Experimentally, AlN (P63mc) has a volume of 10.43 Å³/atom (diffraction). At the r2SCAN meta-GGA level, cubic aluminum nitride (F-43m) shows a cell volume per atom of 10 A^3/atom.
Experiment gives unstrained BP (F-43m) a band gap of 2.0 eV (298 K). At the DFT (PBEsol) level, zinc-blende boron phosphide (F-43m) (+1.5% strain along [111], no Poisson relaxation) shows a calculated energy gap of 1.1 eV.
In experiments on CoF3 (R-3c), the ordered moment is 4.4 μB (for Co, 4.2 K). According to HSE06 hybrid DFT, orthorhombic cobalt(III) fluoride (Ibam) has a largest atomic magnetic moment of 3.17 Bohr magnetons, a spontaneous magnetization of 0.00 T and an E(lowest non-FM order) − E(FM) of -170 meV per magnetic atom.
According to DFT (PBE), hexagonal CaRu6B4 (calcium ruthenium boride) (P-6m2) has a shear elastic modulus of 108 GPa and an elastic modulus (E) of 281 GPa.
At the DFT (PBEsol) level, orthorhombic C1 N1 Nb1 Ti1 (Pmm2) shows a lowest zone-center optical phonon frequency (negative if imaginary) of 134.5 cm⁻¹.
Experimentally, unstrained Si (Fd-3m) has a smallest direct gap of 3.5 eV (approximate value). According to HSE06 hybrid DFT, hexagonal diamond silicon (P6_3/mmc) (under uniaxial strain of +1.5% in the [11-20] direction) has a calculated lowest direct bandgap of 1.518 eV.
According to an optimally tuned hybrid (PBE-based, with a spin-orbit correction), monoclinic WS4 (tungsten sulfide) (C2) has a calculated energy difference ΔE_g between the smallest direct and fundamental band gaps using the optimally tuned (OT) hybrid of 0.00 eV.
At the HSE06 hybrid DFT level, orthorhombic RbLi2TaO4 (rubidium lithium tantalum oxide) (Ama2) shows a calculated energy gap of 5.8 eV.